formula & symmetry & case & functional & remark & result & observed \\
\hline
tetragonal In₂LiNaTe₄ & I4̄ & +4.5% shear strain between [001] and [100] & DFT-HSE06 & - & computed E_gap 2.08 eV & - \\
Gd5Au2Sb & I4/mcm & 121Sb Mössbauer spectrum & DFT-r2SCAN & - & δ_IS (Sb, rel. to InSb) 1.64 mm/s; Sb Mössbauer quadrupole coupling constant e²qQ -1.08 mm/s; V_zz at the Sb nucleus 2.46 ×10²¹ V/m²; EFG asymmetry (Sb) 0.00 & - \\
hexagonal NiFeGe & P6₃/mmc & - & DFT-r2SCAN & - & maximum ρλ over the transport axes 26.7 ×10⁻¹⁶ Ω m² & - \\
monoclinic Sc₁₄K₄S₂₁ & C2/m & (102) facet & DFT-r2SCAN & - & work function φ 3.32 eV & - \\
wurtsalt ZrZnN₂ & P3m1 & - & DFT-HSE06 & - & mean atomic volume 12.2 Å³/atom & - \\
B₀.₀₆₇In₀.₉₃₃As & F4̄3m & random alloy & DFT-HSE06 & - & computed SOC-corrected band gap 0.38 eV & - \\
tetragonal PdSi₃P₄ & I4̄2m & Bi at the Si position (Bi_Si) (site 2 of 2), 1 in 12 & DFT (LDA) & - & computed energy of the lowest unoccupied state relative to the highest occupied state 0.000 eV & - \\
tetragonal AgCu₇ & P4/mmm & - & DFT-r2SCAN & - & CIELAB lightness L* 86; CIELAB red-green coordinate a* 1; b* coordinate in CIELAB colour space 7; C* 7 & - \\
triclinic C₁₄H₁₈O₁₀S₂ & P1̄ & - & DFT-HSE06 & - & computed smallest valence-to-conduction band separation at the same k-point 4.35 eV; computed SOC-corrected band gap 4.29 eV & - \\
trigonal RhKCsF₆ & P312 & - & r²SCAN shifted to the HSE06 gap & - & refractive index for 589 nm light polarised normal to the c axis 1.51; n (E ∥ c, λ = 589 nm) 1.49 & - \\
tetragonal GeSiO₄ & I4₁md & +1.5% biaxial strain in the (001) plane & DFT-PBEsol & - & static relative permittivity 15.2 & - \\
Ga2Al4N5P & P3m1 & +0.75% biaxial strain in the (11-20) plane & r²SCAN+rVV10 & - & DOS within ~0.4 eV of E_F 0.048 states/eV per atom; strain energy 1.466 meV/atom; average in-plane stress (σ_xx + σ_yy)/2 (tensile > 0) 2.635 GPa & - \\
tetragonal Pd₂SrP₂ & I4/mmm & - & SOGGA & - & DOS within ~0.2 eV of E_F 0.362 states/eV per atom & - \\
tetragonal Mn₂LuGe₂ & I4/mmm & - & DFT-r2SCAN & - & R(450 nm) 46 %; R(550 nm) 45 %; R(633 nm) 47 %; R(650 nm) 48 % & - \\
triclinic MnBaP₂O₇ & P1̄ & - & r²SCAN+U & - & band-gap shift per unit pressure 37.7 meV/GPa; computed ∂E_g/∂(ln V) -1.98 eV; computed V(∂E_g^dir/∂V) -2.22 eV; d ln μ/d ln V of the magnetic moment μ 0.01; B 52.5 GPa & - \\
tetragonal VCu₂LiSe₄ & P4̄2m & - & PET-OMAD-S (machine-learned potential) & - & lowest optical phonon frequency at Γ (imaginary shown as negative) 71.26 1/cm & - \\
monoclinic SbAs₃Se₆ & P2₁/m & Ni at the As position (Ni_As), site 2e at 0.59 0.25 0.63 & r²SCAN+rVV10 with HSE06 band edges & - & (+1/0) defect level above the top of the valence band 0.00 eV; (+1/0) defect level below the bottom of the conduction band 0.94 eV; (0/-1) defect level above the top of the valence band 0.17 eV; (0/-1) defect level below the bottom of the conduction band 0.77 eV; (-1/-3) defect level above the top of the valence band 0.93 eV; (-1/-3) defect level below the bottom of the conduction band 0.01 eV & - \\
rhombohedral Al₅In₂As₄P₃ & R3m & at 0.5 GPa & DFT-PBEsol & - & reciprocal of the direction-averaged inverse hole effective mass 0.259 m₀ & - \\
orthorhombic ZrSc₂As₃ & Pnma & - & DFT-r2SCAN & - & N(E_F) 0.27 per eV per atom & - \\
trigonal Mn₂BiO₆ & P3̄1m & (112̄2) facet & DFT-r2SCAN & - & work function φ 6.44 eV & - \\
largely disordered Ba₃Ru in contact with a-HfO₂ & - & - & r²SCAN with HSE06 band edges & a learned potential made the glass; doubtful & hole Schottky barrier 4.732 eV & - \\
VRe2O9 & P4/ncc & - & r²SCAN+rVV10 & - & mean atomic volume 13.0 Å³/atom & VRe2O9 (Cmc21): volume 15.43 Å³/atom (293 K, diffraction) \\
tetragonal Sn₃Pd₁₃Ni₄ & P4/mmm & - & DFT-PBEsol & - & bulk modulus K 189 GPa & - \\
triclinic FeZnP₂O₇ & P1 & - & WC & doubtful: it includes the strain energy of another functional's geometry & ΔE_f -1.85 eV atom⁻¹ & - \\
polarite (BiPbPd₂) & - & - & DFT-r2SCAN & - & N(E_F) 0.36 per eV per atom & - \\
a-Si₀.₅₂Al₀.₁₉Sc₀.₁₉Ti₀.₁O₁.₈₁ & - & - & a learned potential & - & mass density (ρ) 2.650 g/cm^3; atomic number density 72.317 atoms/nm³; mean coordination of the cations 4.431 & - \\
NiPt & C2/m & - & DFT-r2SCAN & - & mean atoms-in-molecules (AIM) charge on Ni 0.37 e; mean atoms-in-molecules (AIM) charge on Pt -0.37 e & - \\
NiRh4Ga3 & Pmmm & - & DFT-r2SCAN & - & d ln μ/d ln V of the magnetic moment μ 0.61; B 216 GPa & - \\
tetragonal Cu₅S₄ & I4̄2m & - & DFT-r2SCAN & metallic, and in good metals electrons carry most of the heat & bulk/shear modulus ratio 3.06; P-wave velocity V_P 5.07 km/s; transverse sound velocity 2.42 km/s; average sound velocity 2.72 km/s; Debye temperature 319 K; minimum lattice thermal conductivity κ_min 0.86 W/mK & - \\
OsGa3 & P42/mnm & - & r²SCAN+rVV10 & - & net magnetic moment μ 0.00 μB per atom & - \\
tetragonal Al₂CuAgTe₄ & I4̄ & - & DFT-HSE06 & doubtful: it includes the strain energy of another functional's geometry & ΔE_f -0.49 eV atom⁻¹ & - \\
cubic MgY₆S₈ & Fm3̄m & - & DFT-r2SCAN & - & computed E_gap 0.00 eV & - \\